| crystal | space group | case | observed | method | remark | result |
|---|---|---|---|---|---|---|
| Th<sub>3</sub>O<sub>4</sub>Br<sub>4</sub> | C2/m | - | - | hybrid DFT (HSE06) | - | calculated smallest direct gap 5.50 eV |
| CdBeSSe | P3m1 | - | - | DFT (PBE) | - | softest optical mode frequency at q = 0 (negative if unstable) 76.92 cm⁻¹ |
| orthorhombic LiBH<sub>4</sub> | - | - | density = 0.66 g/cm³ (orthorhombic) | DFT (r2SCAN) | - | crystal density 0.70 g/cm3; energy above the convex hull of competing phases -63 meV per atom; crystal binding energy relative to isolated atoms 3.23 eV per atom |
| stannite Cu<sub>2</sub>FeSnS<sub>4</sub> | - | - | density = 4.4 g/cm³ (stannite, average for mineral) | DFT (PBE) | - | crystal density 4.45 g/cm3; energy above the convex hull of competing phases 49 meV per atom; crystal binding energy relative to isolated atoms 3.77 eV per atom; N(E<sub>F</sub>) 0.11 per eV per atom |
| Ga2Se3 | R-3c | - | - | DFT (r2SCAN) | doubtful | electronic DOS in a window of about ±0.2 eV centered on the Fermi energy 0.012 states/eV per atom |
| SrHgTi<sub>2</sub>O<sub>6</sub> | R3 | - | - | DFT (r2SCAN) | - | mean atomic volume 11.7 Å^3/atom |
| CuAu-ordered InGaP2 | P-4m2 | -1% biaxial strain in the (001) plane | - | DFT-LDA | - | harmonic mean of the directional hole effective masses 0.164 mₑ; E(ε) − E(0) 1.646 meV per atom; avg. in-plane stress (+ = tension) -1.198 GPa |
| CsSi2BO6 | P1 | - | - | DFT (r2SCAN) | - | crystal density 3.65 g/cm3; crystal binding energy relative to isolated atoms 6.10 eV per atom |
| GdCu<sub>2</sub> | Imma | - | - | DFT (r2SCAN) | - | ΔH<sub>f</sub> -0.20 eV per atom |
| TlCrCl<sub>3</sub> | C2/c | double counting: following, kelvin: 600 | - | PBEsol+DMFT at 600 K, paramagnetic | - | largest dynamically screened local magnetic moment along a single axis in the paramagnetic phase (DMFT) 3.9 μB |
| Os3Al3Si4 | Im-3m | - | - | DFT (PBE) | - | total magnetic moment per atom 0.00 μ_B/atom |
| BaMgZnAs<sub>2</sub> | P4<sub>2</sub>/mmc | - | - | hybrid DFT (HSE06) | - | calculated smallest direct gap 0.89 eV |
| Na<sub>2</sub>PdH<sub>3</sub> | Immm | - | - | r2SCANh | - | crystal density 3.52 g/cm3 |
| H<sub>3</sub>B<sub>3</sub>O<sub>3</sub> | R3 | - | H3B3O3 (boroxin): formation enthalpy = -1262 kJ/mol (298 K) | r2SCAN+rVV10 | - | ΔH<sub>f</sub> -1.34 eV per atom |
| 3R-AgInO<sub>2</sub> | - | at 4 GPa | AgInO2 (R-3m) at ambient pressure: volume = 14.63 Å³/atom (diffraction) | DFT (PBE) | - | mean atomic volume 15.0 Å^3/atom |
| Li<sub>2</sub>MgIr | F-43m | - | - | DFT (PBE) | - | total magnetic moment per atom 0.00 μ_B/atom |